| Crystal | Space group | System | Theory | Remark | Result | measured |
|---|---|---|---|---|---|---|
| Hf2ScZr4 | R-3m, #166 | - | DFT-r2SCAN | - | absorption of a small sphere in water (400 to 700 nm) 13 μm²/μm³; absorption of a small sphere in water (700 to 1350 nm) 4.4 μm²/μm³ | - |
| Br6CsIn2Np | R3, #146 | - | r2SCAN+U | - | field gradient Vzz (Cs) 3.73 ×10²¹ V/m²; field gradient's asymmetry (Cs) 0.00; quadrupole coupling size (Cs) 0.309 MHz; highest NQR line (Cs) 0.066 MHz | - |
| AlRh4SnZn2 | P4/mmm, #123 | (101)-oriented surface, terminated by half a plane of Zn, with 2 Rh beneath | DFT-r2SCAN | - | outer atoms move out from slab middle (Zn) -0.14 Å | - |
| a-TiO2 | - | Ca_Ti center, averaged over sites | DFT-HSE06 | this method failed its lab check; a learned potential made the glass | transition level above valence band (0/-1) 2.46 eV; transition level below conduction band (0/-1) 1.78 eV; transition level above valence band (-1/-2) 1.12 eV; transition level below conduction band (-1/-2) 3.12 eV; transition level above valence band (0/-2) 1.79 eV; transition level below conduction band (0/-2) 2.45 eV | - |
| Ga2RhSc | Cmcm, #63 | (021)-oriented surface, Sc-terminated, with Ga beneath | DFT-r2SCAN | - | work function 3.83 eV | - |
| SrLaRh2In4 | Amm2 | - | DFT-r2SCAN | - | wavelength (dip in reflectance) 540 nm; reflectance (dip in reflectance) 47 % | - |
| B20 GeRh | P2_13, #198 | electrons as charge carriers | HSE06 with spin–orbit coupling | - | Seebeck coefficient at 300 K (doping 1e+18 per cm³) 16 μV/K; Seebeck coefficient at 300 K (doping 1e+19 per cm³) 16 μV/K; Seebeck coefficient at 300 K (doping 1e+20 per cm³) 13 μV/K; Seebeck coefficient at 300 K (doping 1e+21 per cm³) -21 μV/K | - |
| S | P-1, #2 | at 1 GPa | PET-OMat-S+D3(BJ) (machine-learned potential) | - | volume 23.7 Å³/atom | S (Fddd) at ambient pressure: volume 25.76 Å³/atom (298 K, diffraction) |
| As3MnSr3 | Pnma, #62 | 600 K | r2SCAN+rVV10 | - | frequency below which heat is carried (50%) 42 cm-1; frequency below which heat is carried (90%) 96 cm-1 | - |
| Cd2HgS3 | Cc, #9 | Cu_Cd center | the study of a defect (r2SCAN+rVV10, against HSE06's band edges, with one trapped carrier's self-interaction removed) | - | defect's formation energy in mid-gap, under the growth that favours it 0.44 eV | - |
| CuFeZn | I4mm, #107 | - | DFT-r2SCAN | - | field gradient Vzz (Zn) -1.81 ×10²¹ V/m²; field gradient's asymmetry (Zn) 0.00; quadrupole coupling size (Zn) 5.34 MHz; highest NQR line (Zn) 1.60 MHz | - |
| Ta2Pt2GaAl | Pm | - | DFT-r2SCAN | - | energy above hull 12 meV/atom; cohesive energy 6.35 eV/atom; density 12.88 g/cm³; formation energy with spin-orbit coupling -0.753 eV/atom | - |